1. rock-salt TaC in Fm-3m, +0.8% biaxial strain in the (001) plane: LDA lowest optical phonon at the zone centre (negative if imaginary) 540.1 cm⁻¹
2. TaCo$_2$B$_2$ in P3$_1$: r2SCAN spin polarisation of the current, negative for the minority spin 0.0 %, lowest plasma frequency of any direction 1.37 eV, highest plasma frequency of any direction 1.94 eV, resistivity times mean free path 31.5 10⁻¹⁶ Ω m², resistivity times mean free path, along the best axis 21.3 10⁻¹⁶ Ω m², resistivity times mean free path, along the worst axis 41.5 10⁻¹⁶ Ω m²
3. Cs$_2$BrClF$_2$ in I4mm: G₀W₀@r2SCAN, before the exciton computed band gap by G0W0, before the exciton 6.10 eV
4. Cd$_4$SeS$_3$ in Cm: vdW-DF-cx (remark: doubtful: it includes the strain energy of another functional's geometry) energy of mixing from CdSe and CdS in the P63mc structure 4.828 meV/atom
5. CrGeO$_4$ in Cmmm: r2SCAN+U density 5.51 g/cm³, energy above competing phases 35 meV/atom, states at Fermi level 0.08 per eV per atom
6. Ni$_4$Be$_3$Si$_3$ in Pm: PBEsol energy of formation -0.5 eV/atom
7. Na2TeO4 in P2/c: r2SCAN electronic permittivity 2.65, lowest optical vibration at Γ 71 cm⁻¹, highest vibration at Γ, with the longitudinal shift 767 cm⁻¹, lowest polar vibration 71 cm⁻¹, static birefringence 0.92
8. Heusler Co$_2$MnSi in Fm$\bar{3}$m: r2SCAN energy of formation -0.5 eV/atom; vs experimental value: formation enthalpy -169 kJ/mol (at 298 K, by direct synthesis calorimetry)
9. L12 LaPd$_3$: r2SCAN lowest optical phonon at the zone centre (negative if imaginary) 94.63 cm⁻¹
10. LiMgCdIn in F-43m: r2SCAN share of sunlight that a flat surface absorbs 28 %, plasmonic quality −ε1/ε2 at 250 nm 3.98, reflectance at 250 nm 84 %, transmittance of daylight through a film 10 nm thick 9 %, contrast of the reflectance between polarisations at 250 nm 0 points, ratio of the second-greatest to the greatest of the three principal plasma energies 1
11. La$_2$NiGaO$_6$ in P2$_1$/c, u: 12.0, double counting: following, kelvin: 600: PBEsol+DMFT at 600 K with U = 12 eV magnetic ions' share of the states at the poorer edge of the gap by DMFT, taken as 0 if there is no gap or a wide band sets it 0.0 %
12. Ce$_3$Sb in Pm$\bar{3}$m: PBE energy of formation -0.6 eV/atom